Task: estimate the r2SCAN result for CaYSe2 (P4/mmm).
Answer: bulk modulus K 68 GPa

Task: estimate the r2SCAN result for orthorhombic AlScMg₂O₅ (Cmcm).
Answer: bulk modulus K 190 GPa

Q: What does PET-OMat-S (machine-learned potential) give for Sr4Se3S (Pm-3m)?
A: The bulk modulus K is 42 GPa.

Q: What does r2SCAN give for Ni2NbSn (Fm-3m)?
A: The bulk modulus K is 189 GPa.

Task: estimate the PBEsol result for cubic Mg₃BaO₄ (Pm3̄m).
Answer: bulk modulus K 111 GPa

Q: What does r2SCAN+rVV10 give for monoclinic OsOF₄ (P2₁/c)?
A: The bulk modulus K is 20 GPa.

Q: What does r2SCAN give for tetragonal CuPtNiHf (I4̄m2)?
A: The bulk modulus K is 198 GPa.

Q: What does r2SCAN give for rhombohedral AlHf (R3̄m)?
A: The bulk modulus K is 124 GPa.

Q: What does r2SCAN+rVV10 give for monoclinic Al₂In₂PtPd₇ (Pm)?
A: The bulk modulus K is 170 GPa.

Q: What does r2SCAN give for hexagonal Al₆Y₂Ca (P6/mmm)?
A: The bulk modulus K is 68 GPa.

Q: What does r2SCAN give for orthorhombic Sn₂InPd₂RhLa₃ (Amm2)?
A: The bulk modulus K is 88 GPa.

Task: estimate the r2SCAN result for tetragonal Rh₃Si (I4/mcm).
Answer: bulk modulus K 252 GPa

Task: estimate the r2SCAN+U result for cadmium thiogallate (Ga₂CdS₄).
Answer: bulk modulus K 44 GPa

Measurements on CrBaO4 (Pnma) find a bulk modulus of 53.3 GPa (powder, synchrotron X-ray diffraction in a diamond-anvil cell with helium).
Task: estimate the r2SCAN result for monoclinic CrBaO₄ (P2₁/c).
Answer: bulk modulus K 54 GPa

Q: What does SevenNet-0 (machine-learned potential) give for orthorhombic BeCaBaSb₂ (Cmc2₁)?
A: The bulk modulus K is 39 GPa.

Q: What does r2SCAN+rVV10 give for Y2N (P-3m1)?
A: The bulk modulus K is 84 GPa.

Q: What does r2SCAN give for cubic Mg₃Pr (Fm3̄m)?
A: The bulk modulus K is 40 GPa.

Q: What does MACE-MPA-0 (machine-learned potential) give for Mg2ZnS2Se (Cmc21)?
A: The bulk modulus K is 54 GPa.

Task: estimate the PBEsol result for cubic RuTiTe (F4̄3m).
Answer: bulk modulus K 162 GPa

Q: What does r2SCAN+rVV10 give for orthorhombic VAgCs₂S₄ (Fddd)?
A: The bulk modulus K is 20 GPa.

Task: estimate the Stillinger-Weber (force field) result for trigonal Cd₈S₃SeTe₄ (P3m1).
Answer: bulk modulus K 48 GPa

Q: What does PBEsol give for rhombohedral Hg₄SSe₂Te (R3m)?
A: The bulk modulus K is 50 GPa.

When FeBiO3 (R3c) is measured, the bulk modulus is 100 GPa (powder, synchrotron XRD in a diamond anvil cell at room temperature).
Q: What does AM05 give for rhombohedral FeBiO₃?
A: The bulk modulus K is 106 GPa.

Q: What does r2SCAN give for tetragonal Ga₂ZnGeN₄ (I4̄)?
A: The bulk modulus K is 193 GPa.

Task: estimate the r2SCAN result for orthorhombic TiBa₃O₅ (Amm2).
Answer: bulk modulus K 90 GPa

Q: What does r2SCAN+rVV10 give for tetragonal AlPtBa (P4/nmm)?
A: The bulk modulus K is 22 GPa.

Task: estimate the PBEsol result for Ni8Ga (I4/mmm).
Answer: bulk modulus K 221 GPa

Task: estimate the r2SCAN result for orthorhombic PtPd₂Nb₂ (Immm).
Answer: bulk modulus K 227 GPa

Q: What does r2SCAN+rVV10 give for cubic GaIn₇P₈ (F4̄3m)?
A: The bulk modulus K is 72 GPa.

Task: estimate the r2SCAN+rVV10 result for orthorhombic Bi₂OF₄ (Cmcm).
Answer: bulk modulus K 105 GPa

Q: What does r2SCAN give for rhombohedral IrPbK₃O₆ (R3̄c)?
A: The bulk modulus K is 51 GPa.

Q: What does r2SCAN give for tetragonal AgCu₃Sr₂Sb₄ (P4̄m2)?
A: The bulk modulus K is 65 GPa.